| compound | symmetry | case | experimental value | theory | result |
|---|---|---|---|---|---|
| rhombohedral La$_2$CF | R-3m | - | - | r²SCAN+rVV10, harmonic, at constant volume | harmonic heat capacity at 298 K by r2SCAN 91.2 J/(mol K) |
| LiBaAs | P63/mmc | - | - | PET-OMAD-S (machine-learned potential) | entropy at 298.15 K 113.28 J/(mol K) |
| CaPtH6 | F-43m, No. 216 | element: H | - | PBEsol, harmonic | ratio of the lowest phonon gap's upper edge to its lower (1 if there is no gap) by PBEsol 1.7; zero-point energy by PBEsol 163.8 meV per atom; vibrational entropy at 298 K by PBEsol 109.6 J/(mol K); harmonic heat capacity at 298 K by PBEsol 90.4 J/(mol K); mean frequency of H's vibrations by PBEsol 1128 cm⁻¹; root-mean-square displacement of H along one axis at 298 K by PBEsol 0.203 Å |
| C15 LaPt2 | Fd-3m | - | Sommerfeld coefficient = 1.17 mJ/(mol K²) (low-temperature heat capacity) | r²SCAN with the coupling to phonons | Sommerfeld coefficient γ in r2SCAN 2.57 mJ/(mol K²) |
| tetragonal Sr$_3$Zr$_2$O$_7$ | I4/mmm | - | - | PET-MAD, by thermodynamic integration | melting point by a universal potential 2508 K; heat of fusion by a universal potential 313 kJ/mol; change of volume on melting by a universal potential 16.5 % |
| cubic Ti$_4$C$_3$N | Pm-3m | - | - | PBEsol | mean linear thermal expansion coefficient at 300 K 6.041 10⁻⁶/K; mean Grüneisen parameter at 300 K 1.688; heat capacity at constant pressure at 300 K 140.32 J/(mol K); entropy at 298.15 K 101.52 J/(mol K) |
| monoclinic Cu$_3$ScGa$_2$O$_6$ | C2/m | - | - | PBEsol | mean electronic relative permittivity 6.053; mean linear thermal expansion coefficient at 300 K 5.476 10⁻⁶/K; mean Grüneisen parameter at 300 K 0.858; heat capacity at constant pressure at 300 K 236.6 J/(mol K); entropy at 298.15 K 261.8 J/(mol K); long-wavelength refractive index (mean over directions) 2.460 |
| Ba2AuN | P63/mmc | - | - | r²SCAN+rVV10, harmonic, at constant volume | harmonic heat capacity at 298 K by r2SCAN 96.0 J/(mol K) |
| rhombohedral RuGa | R-3m | - | - | PBEsol | mean linear thermal expansion coefficient at 300 K 10.17 10⁻⁶/K; mean Grüneisen parameter at 300 K 2.342; heat capacity at constant pressure at 300 K 49.20 J/(mol K); entropy at 298.15 K 66.34 J/(mol K) |
| CsCl-type CsBr | Pm-3m | - | linear thermal expansion coefficient = 47 10⁻⁶/K (300 K), Grüneisen parameter = 1.984 (CsCl type, single crystal, 298 K, ultrasonic pulse), heat capacity = 52.18 J/(mol K) (298.15 K), standard entropy = 113.1 J/(mol K) (298.15 K, evaluated compilation) | PBEsol | mean linear thermal expansion coefficient at 300 K 49.95 10⁻⁶/K; mean Grüneisen parameter at 300 K 2.220; heat capacity at constant pressure at 300 K 54.46 J/(mol K); entropy at 298.15 K 114.20 J/(mol K) |
| rhombohedral MgB$_2$N$_2$ | R-3m | - | - | a learned potential, harmonic, on a structure that the potential relaxed and DFT didn't | ratio of the lowest phonon gap's upper edge to its lower (1 if there is no gap) by a learned potential 1.07; zero-point energy by a learned potential 119.8 meV per atom; vibrational entropy at 298 K by a learned potential 34.0 J/(mol K) |
| trigonal CaCd$_2$Sb$_2$ | P-3m1 | - | - | PET-OMAD-S (machine-learned potential) | lowest optical phonon at the zone centre (negative if imaginary) 44.37 cm⁻¹; mean linear thermal expansion coefficient at 300 K 20.03 10⁻⁶/K; thermal expansion coefficient across the c axis at 300 K 19.32 10⁻⁶/K; thermal expansion coefficient along the c axis at 300 K 21.46 10⁻⁶/K; mean Grüneisen parameter at 300 K 1.776; heat capacity at constant pressure at 300 K 125.60 J/(mol K) |
| CdHgTe2 | R3m | - | - | PBEsol | lowest optical phonon at the zone centre (negative if imaginary) 23.35 cm⁻¹; mean Grüneisen parameter at 300 K 0.598; heat capacity at constant pressure at 300 K 97.96 J/(mol K); entropy at 298.15 K 200.12 J/(mol K) |
| tetragonal Ta$_2$NiH | I4/mcm | element: H | - | PBEsol, harmonic | ratio of the lowest phonon gap's upper edge to its lower (1 if there is no gap) by PBEsol 4.26; zero-point energy by PBEsol 81.4 meV per atom; vibrational entropy at 298 K by PBEsol 107.2 J/(mol K); mean frequency of H's vibrations by PBEsol 1287 cm⁻¹; mean force constant of H by PBEsol 99 N/m; root-mean-square displacement of H along one axis at 0 K by PBEsol 0.1161 Å |
| orthorhombic SrMn$_2$O$_4$ | Ama2 | - | - | a learned potential, harmonic, on a structure that the potential relaxed and DFT didn't | ratio of the lowest phonon gap's upper edge to its lower (1 if there is no gap) by a learned potential 1; zero-point energy by a learned potential 63.7 meV per atom; vibrational entropy at 298 K by a learned potential 133.0 J/(mol K) |
| triclinic Li$_3$MoO$_4$ | P-1 | - | - | r²SCAN, harmonic, at constant volume | harmonic heat capacity at 298 K by r2SCAN 147.2 J/(mol K) |
| c-boron nitride (BN) | - | - | linear thermal expansion coefficient = 3.5 10⁻⁶/K (cubic), heat capacity = 16.6 J/(mol K) (cubic (β)); BN (phase not stated): standard entropy = 3.67 cal/(mol K) (298 K) | PBE | mean linear thermal expansion coefficient at 300 K 1.804 10⁻⁶/K; mean Grüneisen parameter at 300 K 0.871; heat capacity at constant pressure at 300 K 16.586 J/(mol K); entropy at 298.15 K 6.854 J/(mol K) |
| rhombohedral TiRu | R-3m | - | - | PBEsol | mean linear thermal expansion coefficient at 300 K 6.382 10⁻⁶/K; mean Grüneisen parameter at 300 K 1.668; heat capacity at constant pressure at 300 K 46.14 J/(mol K); entropy at 298.15 K 52.26 J/(mol K) |
| cubic ordered Cd$_{0.25}$Hg$_{0.75}$Te | P-43m | - | - | PBEsol | mean linear thermal expansion coefficient at 300 K 5.610 10⁻⁶/K; mean Grüneisen parameter at 300 K 0.598; heat capacity at constant pressure at 300 K 49.08 J/(mol K); entropy at 298.15 K 103.42 J/(mol K) |
| cubic W$_6$Co$_{16}$Si$_7$ | Fm-3m | - | - | PET-OMat, by thermodynamic integration | melting point by a universal potential 1540 K; heat of fusion by a universal potential 632 kJ/mol; change of volume on melting by a universal potential 4.8 % |
| hexagonal Li$_7$Mg | P-6m2 | - | - | PBEsol | mean linear thermal expansion coefficient at 300 K 32.80 10⁻⁶/K; mean Grüneisen parameter at 300 K 0.851; heat capacity at constant pressure at 300 K 187.44 J/(mol K); entropy at 298.15 K 215.84 J/(mol K) |
| orthorhombic ThVB$_4$ | Cmmm | - | - | PBEsol, quasi-harmonic to first order, at constant pressure, with the electrons' part, if any | heat capacity at constant pressure at 300 K by PBEsol 101.4 J/(mol K) |
| NaCl-type scandium phosphide (ScP) | - | - | - | PBEsol, quasi-harmonic to first order, at constant pressure | heat capacity at constant pressure at 300 K by PBEsol 44.8 J/(mol K) |
| tetragonal LaBiO$_2$Te | I4mm | - | - | r²SCAN+D4, harmonic | ratio of the lowest phonon gap's upper edge to its lower (1 if there is no gap) by r2SCAN 1.31; zero-point energy by r2SCAN 37.4 meV per atom; vibrational entropy at 298 K by r2SCAN 168.0 J/(mol K) |